{"compound": "CuB4O7", "space_group": "Cmcm", "method": "r²SCAN", "vibrational entropy (50 K) [J/(mol K)]": 2, "vibrational entropy (100 K) [J/(mol K)]": 14, "vibrational entropy (200 K) [J/(mol K)]": 54, "vibrational entropy (298 K) [J/(mol K)]": 102, "vibrational entropy (600 K) [J/(mol K)]": 239, "vibrational entropy (1000 K) [J/(mol K)]": 371}
{"compound": "1T-TiS2", "method": "r2SCAN+rVV10", "vibrational entropy (50 K) [J/(mol K)]": 5.7, "vibrational entropy (100 K) [J/(mol K)]": 20.7}
{"compound": "Li-Sr-Bi compound LiSrBi", "space_group": "Pnma", "method": "r2SCAN+rVV10", "vibrational entropy (50 K) [J/(mol K)]": 20.4, "vibrational entropy (100 K) [J/(mol K)]": 49.8, "vibrational entropy (200 K) [J/(mol K)]": 90.9, "vibrational entropy (298 K) [J/(mol K)]": 118.2, "vibrational entropy (600 K) [J/(mol K)]": 168.9, "vibrational entropy (1000 K) [J/(mol K)]": 206.7}
{"compound": "FeCo3", "space_group": "Fm-3m", "method": "r²SCAN", "vibrational entropy (50 K) [J/(mol K)]": 4.0, "vibrational entropy (100 K) [J/(mol K)]": 24.4, "vibrational entropy (200 K) [J/(mol K)]": 71.2, "vibrational entropy (298 K) [J/(mol K)]": 106.0, "vibrational entropy (600 K) [J/(mol K)]": 172.4, "vibrational entropy (1000 K) [J/(mol K)]": 222.4}
{"compound": "Mg2SnSiP4", "space_group": "I-4", "method": "r²SCAN", "vibrational entropy (50 K) [J/(mol K)]": 16.0, "vibrational entropy (100 K) [J/(mol K)]": 54.4, "vibrational entropy (200 K) [J/(mol K)]": 134.4, "vibrational entropy (298 K) [J/(mol K)]": 197.6, "vibrational entropy (600 K) [J/(mol K)]": 326.4, "vibrational entropy (1000 K) [J/(mol K)]": 425.6}
{"compound": "CaRhRuO6 (calcium rhodium ruthenium oxide)", "space_group": "P-31c", "method": "r²SCAN", "vibrational entropy (50 K) [J/(mol K)]": 12.6, "vibrational entropy (100 K) [J/(mol K)]": 43.2, "vibrational entropy (200 K) [J/(mol K)]": 113.4, "vibrational entropy (298 K) [J/(mol K)]": 174.6, "vibrational entropy (600 K) [J/(mol K)]": 310.5, "vibrational entropy (1000 K) [J/(mol K)]": 420.3}
{"compound": "La-Rh compound La7Rh3", "space_group": "P6_3mc", "method": "r²SCAN", "vibrational entropy (50 K) [J/(mol K)]": 121, "vibrational entropy (100 K) [J/(mol K)]": 260, "vibrational entropy (200 K) [J/(mol K)]": 423, "vibrational entropy (298 K) [J/(mol K)]": 521, "vibrational entropy (600 K) [J/(mol K)]": 694, "vibrational entropy (1000 K) [J/(mol K)]": 822}
{"compound": "Ga2AlVO6 (gallium aluminum vanadium oxide)", "space_group": "C2/c", "method": "r2SCAN+U", "vibrational entropy (50 K) [J/(mol K)]": 5, "vibrational entropy (100 K) [J/(mol K)]": 26, "vibrational entropy (200 K) [J/(mol K)]": 88, "vibrational entropy (298 K) [J/(mol K)]": 149, "vibrational entropy (600 K) [J/(mol K)]": 291, "vibrational entropy (1000 K) [J/(mol K)]": 411}
{"compound": "hexagonal ZnIn2S4", "space_group": "P-3m1", "method": "r2SCAN+rVV10", "vibrational entropy (50 K) [J/(mol K)]": 35.0, "vibrational entropy (100 K) [J/(mol K)]": 86.1, "vibrational entropy (200 K) [J/(mol K)]": 171.5, "vibrational entropy (298 K) [J/(mol K)]": 233.1, "vibrational entropy (600 K) [J/(mol K)]": 349.3, "vibrational entropy (1000 K) [J/(mol K)]": 436.8}
{"compound": "Y2O2Se", "space_group": "P-3m1", "method": "r²SCAN", "vibrational entropy (50 K) [J/(mol K)]": 7.0, "vibrational entropy (100 K) [J/(mol K)]": 31.5, "vibrational entropy (200 K) [J/(mol K)]": 82.5, "vibrational entropy (298 K) [J/(mol K)]": 122.0, "vibrational entropy (600 K) [J/(mol K)]": 202.0, "vibrational entropy (1000 K) [J/(mol K)]": 264.5}
{"compound": "olivine FePO4", "method": "r2SCAN+U", "vibrational entropy (50 K) [J/(mol K)]": 3.6, "vibrational entropy (100 K) [J/(mol K)]": 18.6, "vibrational entropy (200 K) [J/(mol K)]": 55.8, "vibrational entropy (298 K) [J/(mol K)]": 90.0, "vibrational entropy (600 K) [J/(mol K)]": 170.4, "vibrational entropy (1000 K) [J/(mol K)]": 240.0, "lab value": "FePO4 (P3121): standard entropy 122.2 J/(mol K) (298.15 K, PPMS calorimetry)"}
{"compound": "SmRuAsO", "space_group": "P4/nmm", "method": "r²SCAN", "vibrational entropy (50 K) [J/(mol K)]": 10.8, "vibrational entropy (100 K) [J/(mol K)]": 35.2, "vibrational entropy (200 K) [J/(mol K)]": 80.0, "vibrational entropy (298 K) [J/(mol K)]": 113.2, "vibrational entropy (600 K) [J/(mol K)]": 178.4, "vibrational entropy (1000 K) [J/(mol K)]": 228.4}
{"compound": "double perovskite CaMnTi2O6", "space_group": "P4_2mc", "method": "r2SCAN+U", "vibrational entropy (50 K) [J/(mol K)]": 7, "vibrational entropy (100 K) [J/(mol K)]": 38, "vibrational entropy (200 K) [J/(mol K)]": 115, "vibrational entropy (298 K) [J/(mol K)]": 185, "vibrational entropy (600 K) [J/(mol K)]": 336, "vibrational entropy (1000 K) [J/(mol K)]": 458}
{"compound": "HgZnTe2", "space_group": "P-4m2", "method": "r2SCAN+rVV10", "vibrational entropy (50 K) [J/(mol K)]": 43.2, "vibrational entropy (100 K) [J/(mol K)]": 89.6, "vibrational entropy (200 K) [J/(mol K)]": 150.8, "vibrational entropy (298 K) [J/(mol K)]": 188.8, "vibrational entropy (600 K) [J/(mol K)]": 257.6, "vibrational entropy (1000 K) [J/(mol K)]": 308.4}
{"compound": "Cs2Al2Sb2O7", "space_group": "P-3m1", "method": "r²SCAN", "vibrational entropy (50 K) [J/(mol K)]": 47, "vibrational entropy (100 K) [J/(mol K)]": 120, "vibrational entropy (200 K) [J/(mol K)]": 237, "vibrational entropy (298 K) [J/(mol K)]": 328, "vibrational entropy (600 K) [J/(mol K)]": 521, "vibrational entropy (1000 K) [J/(mol K)]": 679}
{"compound": "AgCuPdF6 (silver copper palladium fluoride)", "space_group": "P4_2nm", "method": "r²SCAN", "vibrational entropy (50 K) [J/(mol K)]": 25.2, "vibrational entropy (100 K) [J/(mol K)]": 79.2, "vibrational entropy (200 K) [J/(mol K)]": 180.9, "vibrational entropy (298 K) [J/(mol K)]": 256.5, "vibrational entropy (600 K) [J/(mol K)]": 404.1, "vibrational entropy (1000 K) [J/(mol K)]": 516.6}
{"compound": "PtH2Cl6", "space_group": "C2/c", "method": "r2SCAN+rVV10", "vibrational entropy (50 K) [J/(mol K)]": 46.8, "vibrational entropy (100 K) [J/(mol K)]": 110.7, "vibrational entropy (200 K) [J/(mol K)]": 212.4, "vibrational entropy (298 K) [J/(mol K)]": 284.4, "vibrational entropy (600 K) [J/(mol K)]": 422.1, "vibrational entropy (1000 K) [J/(mol K)]": 528.3}
{"compound": "Ga2SbP", "space_group": "P-4m2", "method": "r2SCAN+rVV10", "vibrational entropy (50 K) [J/(mol K)]": 15.2, "vibrational entropy (100 K) [J/(mol K)]": 43.6, "vibrational entropy (200 K) [J/(mol K)]": 92.4, "vibrational entropy (298 K) [J/(mol K)]": 127.6, "vibrational entropy (600 K) [J/(mol K)]": 194.0, "vibrational entropy (1000 K) [J/(mol K)]": 244.4}
{"compound": "BaMg2Al2N4 (barium magnesium aluminum nitride)", "space_group": "Cm", "method": "r²SCAN", "vibrational entropy (50 K) [J/(mol K)]": 7.2, "vibrational entropy (100 K) [J/(mol K)]": 30.6, "vibrational entropy (200 K) [J/(mol K)]": 89.1, "vibrational entropy (298 K) [J/(mol K)]": 145.8, "vibrational entropy (600 K) [J/(mol K)]": 276.3, "vibrational entropy (1000 K) [J/(mol K)]": 385.2}
{"compound": "Mg2PdO4 (magnesium palladium oxide)", "space_group": "Imma", "method": "r²SCAN", "vibrational entropy (50 K) [J/(mol K)]": 2.8, "vibrational entropy (100 K) [J/(mol K)]": 16.1, "vibrational entropy (200 K) [J/(mol K)]": 58.1, "vibrational entropy (298 K) [J/(mol K)]": 102.2, "vibrational entropy (600 K) [J/(mol K)]": 203.7, "vibrational entropy (1000 K) [J/(mol K)]": 287.7}
{"compound": "Ca11(CN2)2N6", "space_group": "P4_2/mnm", "method": "r²SCAN", "vibrational entropy (50 K) [J/(mol K)]": 28, "vibrational entropy (100 K) [J/(mol K)]": 122, "vibrational entropy (200 K) [J/(mol K)]": 331, "vibrational entropy (298 K) [J/(mol K)]": 501, "vibrational entropy (600 K) [J/(mol K)]": 849, "vibrational entropy (1000 K) [J/(mol K)]": 1125}
{"compound": "CuRu2O6 (copper ruthenium oxide)", "space_group": "P4_2/mnm", "method": "r²SCAN", "vibrational entropy (50 K) [J/(mol K)]": 5.4, "vibrational entropy (100 K) [J/(mol K)]": 29.7, "vibrational entropy (200 K) [J/(mol K)]": 94.5, "vibrational entropy (298 K) [J/(mol K)]": 154.8, "vibrational entropy (600 K) [J/(mol K)]": 288.9, "vibrational entropy (1000 K) [J/(mol K)]": 397.8}
{"compound": "Ag4TiTe4", "space_group": "I-42m", "method": "r2SCAN+rVV10", "vibrational entropy (50 K) [J/(mol K)]": 91.8, "vibrational entropy (100 K) [J/(mol K)]": 192.6, "vibrational entropy (200 K) [J/(mol K)]": 327.6, "vibrational entropy (298 K) [J/(mol K)]": 413.1, "vibrational entropy (600 K) [J/(mol K)]": 567.0, "vibrational entropy (1000 K) [J/(mol K)]": 681.3}
{"compound": "Eu2PI", "space_group": "R-3m", "method": "r2SCAN+rVV10", "vibrational entropy (50 K) [J/(mol K)]": 30.8, "vibrational entropy (100 K) [J/(mol K)]": 75.2, "vibrational entropy (200 K) [J/(mol K)]": 134.8, "vibrational entropy (298 K) [J/(mol K)]": 172.4, "vibrational entropy (600 K) [J/(mol K)]": 240.8, "vibrational entropy (1000 K) [J/(mol K)]": 291.6}
{"compound": "MoO3 (molybdenum oxide)", "space_group": "Pc", "method": "r²SCAN", "vibrational entropy (50 K) [J/(mol K)]": 4.8, "vibrational entropy (100 K) [J/(mol K)]": 18.0, "vibrational entropy (200 K) [J/(mol K)]": 48.0, "vibrational entropy (298 K) [J/(mol K)]": 74.0, "vibrational entropy (600 K) [J/(mol K)]": 131.2, "vibrational entropy (1000 K) [J/(mol K)]": 178.8, "lab value": "MoO3 (orthorhombic, Pnma): standard entropy 77.7 J/(mol K) (298 K)"}
{"compound": "PdIn6Ga2O8 (palladium indium gallium oxide)", "space_group": "Fm-3m", "method": "r²SCAN", "vibrational entropy (50 K) [J/(mol K)]": 34, "vibrational entropy (100 K) [J/(mol K)]": 117, "vibrational entropy (200 K) [J/(mol K)]": 279, "vibrational entropy (298 K) [J/(mol K)]": 410, "vibrational entropy (600 K) [J/(mol K)]": 678, "vibrational entropy (1000 K) [J/(mol K)]": 887}
{"compound": "FeAsTe", "space_group": "P21/c", "method": "r²SCAN", "vibrational entropy (50 K) [J/(mol K)]": 4.8, "vibrational entropy (100 K) [J/(mol K)]": 22.5, "vibrational entropy (200 K) [J/(mol K)]": 58.5, "vibrational entropy (298 K) [J/(mol K)]": 84.6, "vibrational entropy (600 K) [J/(mol K)]": 134.4, "vibrational entropy (1000 K) [J/(mol K)]": 172.2}
{"compound": "NiTa2O6 (nickel tantalum oxide)", "space_group": "P4_2/mnm", "method": "r2SCAN+U", "vibrational entropy (50 K) [J/(mol K)]": 14.4, "vibrational entropy (100 K) [J/(mol K)]": 45.0, "vibrational entropy (200 K) [J/(mol K)]": 114.3, "vibrational entropy (298 K) [J/(mol K)]": 175.5, "vibrational entropy (600 K) [J/(mol K)]": 308.7, "vibrational entropy (1000 K) [J/(mol K)]": 417.6}
{"compound": "pilsenite (Bi4Te3)", "method": "r2SCAN+rVV10", "vibrational entropy (50 K) [J/(mol K)]": 84.0, "vibrational entropy (100 K) [J/(mol K)]": 179.9, "vibrational entropy (200 K) [J/(mol K)]": 293.3, "vibrational entropy (298 K) [J/(mol K)]": 361.2, "vibrational entropy (600 K) [J/(mol K)]": 482.3, "vibrational entropy (1000 K) [J/(mol K)]": 571.2, "lab value": "standard entropy 385.2 J/(mol K) (powder, 298 K, EMF of concentration cells)"}
{"compound": "RbCr(SO4)2", "space_group": "P-3", "method": "r2SCAN+U", "vibrational entropy (50 K) [J/(mol K)]": 23, "vibrational entropy (100 K) [J/(mol K)]": 67, "vibrational entropy (200 K) [J/(mol K)]": 151, "vibrational entropy (298 K) [J/(mol K)]": 221, "vibrational entropy (600 K) [J/(mol K)]": 380, "vibrational entropy (1000 K) [J/(mol K)]": 518}
{"compound": "Co-Ni compound CoNi8", "space_group": "I4/mmm", "method": "r²SCAN", "vibrational entropy (50 K) [J/(mol K)]": 8.1, "vibrational entropy (100 K) [J/(mol K)]": 54.0, "vibrational entropy (200 K) [J/(mol K)]": 158.4, "vibrational entropy (298 K) [J/(mol K)]": 235.8, "vibrational entropy (600 K) [J/(mol K)]": 385.2, "vibrational entropy (1000 K) [J/(mol K)]": 498.6}
{"compound": "ThTe3 (thorium telluride)", "space_group": "P2_1/m", "method": "r2SCAN+rVV10", "vibrational entropy (50 K) [J/(mol K)]": 38.4, "vibrational entropy (100 K) [J/(mol K)]": 87.6, "vibrational entropy (200 K) [J/(mol K)]": 150.4, "vibrational entropy (298 K) [J/(mol K)]": 188.8, "vibrational entropy (600 K) [J/(mol K)]": 258.0, "vibrational entropy (1000 K) [J/(mol K)]": 308.4}